Crystal & Symmetry & Case & experiment & Theory & Remark & Result \\
\hline
LiCoGe & P4/nmm & - & - & PET-OMat, harmonic, at constant volume, on a structure that the potential relaxed and DFT didn't & - & constant-volume heat capacity C_V at 298 K (MLIP, harmonic approximation) 67.2 J/(mol K) \\
CaAgBi & Pnma & - & - & a learned potential, quasi-harmonic to first order, at constant pressure, on a structure that the potential relaxed and DFT didn't & - & constant-pressure heat capacity at 300 K from a machine-learning potential 75.6 J/(mol K) \\
AcSb & Fm-3m & - & - & PBEsol, harmonic & - & PBEsol highest phonon frequency ω_max 125 1/cm; largest imaginary phonon frequency from PBEsol (shown as negative, 0 if none) 0 1/cm; PBEsol frequency of the lowest zone-center optical mode (imaginary given as negative) 103 1/cm; harmonic lattice specific heat at 298 K computed with the PBEsol functional 49.0 J/(mol K); normalized first moment of the Sb partial phonon DOS (PBEsol) 101 1/cm; Sb RMS thermal displacement per Cartesian direction at 298 K from PBEsol 0.098 Å \\
Cs6AuSbTe & Imm2 & - & - & r2SCAN+rVV10, harmonic, at constant volume & - & harmonic phonon specific heat C_ph at 298 K using the r2SCAN functional 223.2 J/(mol K) \\
Heusler LiPd2Ga & Fm-3m & - & - & PBEsol, quasi-harmonic to first order, at constant pressure, with the electrons' part, if any & - & molar heat capacity C_p at 300 K using the PBEsol functional 94.0 J/(mol K) \\
rock salt caesium fluoride (CsF) & Fm-3m & P = 1 GPa & CsF (B1, Fm-3m) at ambient pressure: linear thermal expansion coefficient = 31.7 10⁻⁶/K (303 to 348 K); CsF (Fm-3m) at ambient pressure: Grüneisen parameter = 1.49 (expansion), heat capacity = 51.1 J/(mol K) (298 K), standard entropy = 92.8 J/(mol K) (298.15 K, evaluated compilation) & PBEsol & - & mean coefficient of linear thermal expansion at T = 300 K 27.41 10⁻⁶/K; mean Gruneisen parameter ⟨γ⟩ (300 K) 1.626; C_p at 300 K 50.38 J/(mol K); entropy at 298.15 K 89.66 J/(mol K) \\
GeSi3 & P-4m2 & - & - & PET-OMAD-S (machine-learned potential) & - & entropy at 298.15 K 92.76 J/(mol K) \\
VO & Pm-3m & - & VO (B1, Fm-3m): standard entropy = 38.9 J/(mol K) (298 K); VO (Fm-3m): heat capacity = 45.4 J/(mol K) (298 K) & PBEsol & - & lowest zone-center optical phonon frequency (negative if imaginary) 191.8 1/cm; mean coefficient of linear thermal expansion at T = 300 K 5.661 10⁻⁶/K; mean Gruneisen parameter ⟨γ⟩ (300 K) 1.478; C_p at 300 K 38.40 J/(mol K); entropy at 298.15 K 32.42 J/(mol K) \\
YTcSi & P4/nmm & element: Y & - & PBEsol, harmonic, at constant volume & - & harmonic lattice specific heat at 298 K computed with the PBEsol functional 68.1 J/(mol K) \\
BaLa2Mo2O3N4 & I4/mmm & - & - & PBEsol, harmonic & - & ratio of upper to lower edge frequency of the lowest phonon band gap (PBEsol, 1 if no gap) 1; ZPE (PBEsol) 58.5 meV atom⁻¹; vibrational contribution to the entropy at T = 298 K from DFT-PBEsol 275 J/(mol K); harmonic lattice specific heat at 298 K computed with the PBEsol functional 240 J/(mol K) \\
WC-type zirconium monosulfide (ZrS) & P-6m2 & - & - & PBEsol & - & lowest zone-center optical phonon frequency (negative if imaginary) 318.9 1/cm; mean coefficient of linear thermal expansion at T = 300 K 6.702 10⁻⁶/K; mean Gruneisen parameter ⟨γ⟩ (300 K) 1.445; C_p at 300 K 44.54 J/(mol K); entropy at 298.15 K 46.68 J/(mol K) \\
titanium monoarsenide (TiAs) & Fm-3m & - & - & PBEsol, harmonic & - & ratio of upper to lower edge frequency of the lowest phonon band gap (PBEsol, 1 if no gap) 1.09; ZPE (PBEsol) 34.2 meV atom⁻¹; vibrational contribution to the entropy at T = 298 K from DFT-PBEsol 62.8 J/(mol K); harmonic lattice specific heat at 298 K computed with the PBEsol functional 46.4 J/(mol K) \\
ZnCdTe2 & P-4m2 & - & - & PBEsol & - & mean coefficient of linear thermal expansion at T = 300 K 6.867 10⁻⁶/K; mean Gruneisen parameter ⟨γ⟩ (300 K) 0.725; C_p at 300 K 97.28 J/(mol K); entropy at 298.15 K 177.12 J/(mol K) \\
rhombohedral tetraaluminium tricarbide (Al4C3) & - & - & standard entropy = 89 J/(mol K) (298 K) & PBEsol & - & entropy at 298.15 K 88.76 J/(mol K) \\
AlB2-type titanium diboride (TiB2) & P6/mmm & - & linear thermal expansion coefficient = 8 10⁻⁶/K, linear thermal expansion coefficient = 6.63 10⁻⁶/K (polycrystal, in the basal plane, 298 to 1023 K, high-temperature X-ray diffraction), linear thermal expansion coefficient = 8.65 10⁻⁶/K (along c, 300 to 1000 K, X-ray diffraction), heat capacity = 43.8 J/(mol K) (hexagonal, ceramic, 300 K) & PBEsol & - & lowest zone-center optical phonon frequency (negative if imaginary) 525.5 1/cm; mean coefficient of linear thermal expansion at T = 300 K 4.644 10⁻⁶/K; CTE perpendicular to c at 300 K 3.498 10⁻⁶/K; linear thermal expansion coefficient parallel to the c axis at 300 K 6.936 10⁻⁶/K; mean Gruneisen parameter ⟨γ⟩ (300 K) 1.277; C_p at 300 K 43.71 J/(mol K) \\
KIrTe2 & P-3m1 & element: Te & - & r2SCAN+rVV10, harmonic & - & upper edge divided by lower edge of the lowest-frequency gap in the r2SCAN phonon spectrum (set to 1 without a gap) 1; zero-point energy (ZPE) calculated with r2SCAN 24.4 meV atom⁻¹; vib. entropy (298 K, r2SCAN) 154.0 J/(mol K); Te phonon band center from r2SCAN 135 1/cm; ⟨F⟩_Te (r²SCAN) 149 N/m; RMS displacement of Te along one axis at 0 K (r2SCAN) 0.0345 Å \\
LuBSe3 & R-3c & - & - & PBEsol & - & lowest zone-center optical phonon frequency (negative if imaginary) 11.20 1/cm; mean electronic dielectric constant ε_∞ 7.442; mean coefficient of linear thermal expansion at T = 300 K 3.574 10⁻⁶/K; mean Gruneisen parameter ⟨γ⟩ (300 K) 0.397; C_p at 300 K 109.65 J/(mol K); entropy at 298.15 K 183.65 J/(mol K) \\
CaNi2P2 & I4/mmm & - & - & PBEsol, harmonic, at constant volume & - & harmonic lattice specific heat at 298 K computed with the PBEsol functional 111.0 J/(mol K) \\
Zr3Nb2Si3C & P63/mcm & - & - & a learned potential, quasi-harmonic to first order, at constant pressure, on a structure that the potential relaxed and DFT didn't & - & constant-pressure heat capacity at 300 K from a machine-learning potential 194.4 J/(mol K) \\
Ca3La3Sb4 & P4/nmm & - & - & PET-OMat, harmonic (on a structure that the potential relaxed and DFT didn't) & - & upper edge divided by lower edge of the lowest-frequency gap in the phonon spectrum computed with a machine-learning force field (1 without a gap) 1; zero-point vibrational energy (ZPVE) from a machine-learning interatomic potential 20.3 meV atom⁻¹; vibrational entropy at 298 K from a machine-learning potential 433 J/(mol K); constant-volume heat capacity C_V at 298 K (MLIP, harmonic approximation) 243 J/(mol K) \\
In2AlN3 & P3m1 & - & - & PBEsol & - & entropy at 298.15 K 114.42 J/(mol K) \\
K2HF & P4/mmm & - & - & PET-OMAD-S (machine-learned potential) & - & mean coefficient of linear thermal expansion at T = 300 K 38.34 10⁻⁶/K; mean Gruneisen parameter ⟨γ⟩ (300 K) 1.389; C_p at 300 K 87.52 J/(mol K); entropy at 298.15 K 121.64 J/(mol K) \\
lithium hydride (LiH) & Fm-3m & - & linear thermal expansion coefficient = 41.9 10⁻⁶/K (polycrystal, 300 to 533 K, mean, pressed rods, dilatometry), heat capacity = 27.96 J/(mol K) (298 K), standard entropy = 20 J/(mol K) (cubic) & PBEsol & doubtful & mean coefficient of linear thermal expansion at T = 300 K 27.67 10⁻⁶/K; mean Gruneisen parameter ⟨γ⟩ (300 K) 1.099; C_p at 300 K 27.40 J/(mol K); entropy at 298.15 K 17.972 J/(mol K) \\
GaBP2 & P-4m2 & - & - & PBEsol & - & mean coefficient of linear thermal expansion at T = 300 K 4.310 10⁻⁶/K; mean Gruneisen parameter ⟨γ⟩ (300 K) 0.738; C_p at 300 K 76.64 J/(mol K); entropy at 298.15 K 73.24 J/(mol K) \\
AlB2N3 & Cmc2_1 & - & - & PET-OMAD-S (machine-learned potential) & - & mean coefficient of linear thermal expansion at T = 300 K 2.270 10⁻⁶/K; mean Gruneisen parameter ⟨γ⟩ (300 K) 0.744; C_p at 300 K 68.82 J/(mol K); entropy at 298.15 K 39.078 J/(mol K) \\
RbBaCuC4 & R3m & - & - & a learned potential, harmonic, on a structure that the potential relaxed and DFT didn't & - & upper edge divided by lower edge of the lowest-frequency gap in the phonon spectrum computed with a machine-learning force field (1 without a gap) 1.18; zero-point vibrational energy (ZPVE) from a machine-learning interatomic potential 67.5 meV atom⁻¹; vibrational entropy at 298 K from a machine-learning potential 228.9 J/(mol K) \\
CoCu2Al & P4/mmm & - & - & PBEsol & - & lowest zone-center optical phonon frequency (negative if imaginary) 175.8 1/cm; mean coefficient of linear thermal expansion at T = 300 K 11.72 10⁻⁶/K; mean Gruneisen parameter ⟨γ⟩ (300 K) 1.852; C_p at 300 K 93.96 J/(mol K); entropy at 298.15 K 109.48 J/(mol K) \\
PaIr2Ga & P63/mmc & - & - & PBEsol, quasi-harmonic to first order, at constant pressure, with the electrons' part, if any & - & molar heat capacity C_p at 300 K using the PBEsol functional 100.4 J/(mol K) \\
wurtzite ZnTe & P63mc & - & ZnTe (F-43m): linear thermal expansion coefficient = 8.2 10⁻⁶/K (300 K), heat capacity = 11.9 cal/(mol K); ZnTe (cubic, F-43m): linear thermal expansion coefficient = 8.19 10⁻⁶/K (283 K); ZnTe (zincblende, F-43m): linear thermal expansion coefficient = 8.4 10⁻⁶/K (300 K), Grüneisen parameter = 0.07 (low-temperature limit, from thermal expansion) & PET-OMAD-S (machine-learned potential) & - & lowest zone-center optical phonon frequency (negative if imaginary) 41.48 1/cm; mean coefficient of linear thermal expansion at T = 300 K 10.16 10⁻⁶/K; CTE perpendicular to c at 300 K 9.593 10⁻⁶/K; linear thermal expansion coefficient parallel to the c axis at 300 K 11.29 10⁻⁶/K; mean Gruneisen parameter ⟨γ⟩ (300 K) 1.025; C_p at 300 K 48.52 J/(mol K) \\
CaMg4Ge3 & P4/mmm & element: Ca & - & PBEsol, harmonic, at constant volume & - & harmonic lattice specific heat at 298 K computed with the PBEsol functional 186.4 J/(mol K) \\
CuAl3 & R-3m & - & - & PBEsol & - & lowest zone-center optical phonon frequency (negative if imaginary) 118.5 1/cm; mean coefficient of linear thermal expansion at T = 300 K 18.83 10⁻⁶/K; mean Gruneisen parameter ⟨γ⟩ (300 K) 2.098; C_p at 300 K 95.48 J/(mol K); entropy at 298.15 K 114.72 J/(mol K) \\
layered lithium cobalt dioxide (LiCoO2) & - & element: Li & standard entropy = 52.44 J/(mol K) (298.15 K, adiabatic calorimetry) & r2SCAN+U, harmonic & - & ω_upper/ω_lower of the lowest-lying phonon gap (r2SCAN+U, 1 if none) 1; r2SCAN+U ZPE 80.8 meV atom⁻¹; vibrational entropy at 298 K (r2SCAN+U) 50.0 J/(mol K); Li-projected mean phonon frequency from r2SCAN+U 357 1/cm; average force constant of lithium (r²SCAN+U) 54 N/m; r2SCAN+U rms vibrational amplitude of Li per Cartesian direction at 0 K 0.0846 Å \\